Calculated properties

crystal & symmetry & lab value & method & remark & result \\
\hline
R-MnO$_{2}$ & - & MnO2 (P42/mnm): ordered moment 2.34 μB (for Mn) & r2SCAN+U & - & maximum local moment m$_{max}$ 2.59 μB; magnetization 0.00 T; min(E$_{non}$-FM) − E$_{FM}$ -25 meV per magnetic atom \\
tetragonal NaH$_{2}$N & I$\bar{4}$ & - & r²SCAN & doubtful & orientationally averaged effective hole mass (harmonic average) 4.665 m_e \\